First-principles data

Crystal, Space group, System, Theory, Remark, Result, experiment
Na2HgF4, C2/m, -, HSEsol, -, calculated smallest direct gap 4.436 eV, -
wurtzite zinc oxide, #186, +4.5% shear strain between [1-100] and [11-20], BLYP, -, calculated smallest direct gap 0.922 eV, "unstrained ZnO (wurtzite, P63mc): band gap 3.35 eV (300 K, direct)"
tetragonal Ga₃BN₂P₂, #115, -, sX-LDA, -, calculated smallest direct gap 0.589 eV, -
triclinic C₆H₈N₁₀O₁₀, #2, at 6 GPa, HSE06+D3, -, calculated smallest direct gap 3.247 eV, -
tetragonal KCuO, #139, +3% biaxial strain in the (001) plane, HSE06, -, "calculated smallest direct gap 2.772 eV; energy relative to the unstrained cell 7.448 meV/atom; mean in-plane stress, positive in tension 1.829 GPa", -
Sn3HfO8, C222, -, r2SCAN, -, calculated smallest direct gap 3.224 eV, -
monoclinic Li₂TaO₃ (010) surface, #12, 8.8 Å film, HSE06, -, calculated smallest direct gap 2.696 eV, -
tetragonal TaAsO₅, #129, -, PBEsol, -, calculated smallest direct gap 3.944 eV, -
triclinic C₁₈H₁₀Cl₂O₂S₂, #2, -, r²SCANh, -, calculated smallest direct gap 2.021 eV, "optical gap 2.08 eV (295 K, optical spectroscopy)"
rhombohedral In₂Ga₅N₇, #160, -, HSEsol, -, calculated smallest direct gap 1.383 eV; hole mass (harmonic mean over directions) 0.564 m_e, -
monoclinic SnO₂ (tin dioxide), #12, -, LDA, -, calculated smallest direct gap 1.276 eV, SnO2 (P42/mnm): band gap 3.6 eV (0 K)
Zn5S4Se, Imm2, -, HSE06, -, calculated smallest direct gap 2.988 eV, -
Sr2SiO4, Fddd, "(010) surface, 5.1 Å film", HISS, -, calculated smallest direct gap 4.840 eV, -
rhombohedral HfSi₅C₆, #146, -, HSE06, -, calculated smallest direct gap 3.000 eV, -
CsK2Br3, Immm, at 4 GPa, revM06, -, calculated smallest direct gap 7.190 eV, -
TiAs2O6Br2, P-3, -, GW (G0W0@PBEsol), "doubtful: the cells may differ in a second way, such as a distortion that only some of them made, so their differences needn't come from the stated change", calculated smallest direct gap 3.912 eV, -
montroydite (HgO), Pnma, -2.4% biaxial strain in the (010) plane, HSE06+D3, -, "calculated smallest direct gap 3.165 eV; hole mass (harmonic mean over directions) 1.236 m_e; energy relative to the unstrained cell 6.455 meV/atom; mean in-plane stress, positive in tension -2.675 GPa", -
rhombohedral Ga₂S₃ (gallium(III) sulfide), #167, -, rSCAN, -, calculated smallest direct gap 1.212 eV, Ga2S3 (Cc): band gap 3.2 eV
monoclinic AsCl₅ (arsenic pentachloride), #12, at 1.5 GPa, HSE06+D3, -, calculated smallest direct gap 2.375 eV, -
BaTiSe3, P3m1, -, PBEsol, -, calculated smallest direct gap 0.624 eV, BaTiSe3 (P31c): band gap 0.2 eV (lowest absorption edge in polarised infrared transmission)
tetragonal ordered Cd₀.₅Hg₀.₅S, #122, -, HISS, -, calculated smallest direct gap 1.639 eV, -
hexagonal KLaO₂, #194, on the lattice of KYO2, PBEsol, -, calculated smallest direct gap 3.228 eV, -
monoclinic SnS₂O₈, #12, -, GW (G0W0@HSE06), -, calculated smallest direct gap 6.582 eV, -
orthorhombic Na₂CdCl₄, #65, on the lattice of Na2CdBr4, HSE06, -, calculated smallest direct gap 5.169 eV, -
tetragonal HfGeO₄ (hafnium germanate), #125, "(100) facet, 10.2 Å film", HSE06, -, calculated smallest direct gap 5.483 eV, -
AgAlSnTe4, I-4, -, PBEsol, -, calculated smallest direct gap 0.742 eV, -
CsNaCd2P2, P-3m1, -, r²SCAN0, -, calculated smallest direct gap 2.041 eV, -
AgHg2GaS4, I-42m, +2% biaxial strain in the (001) plane, LDA, doubtful: the gap is so narrow that the bands may be crossed or inverted, calculated smallest direct gap 0.022 eV, -
tetragonal CsCuSi₂, #131, -, RS-DDH, -, calculated smallest direct gap 1.711 eV, -
Ca2Ta2O7, Fd-3m, "+1.6% uniaxial strain along [111], other dimensions held", LAK, -, calculated smallest direct gap 2.922 eV, -
tetragonal Mg₃SnS₄, #123, -, TASK, -, calculated smallest direct gap 0.329 eV, -
Ge₂Bi₂Se₅, -, nanosheet, LDA, -, calculated smallest direct gap 0.776 eV, -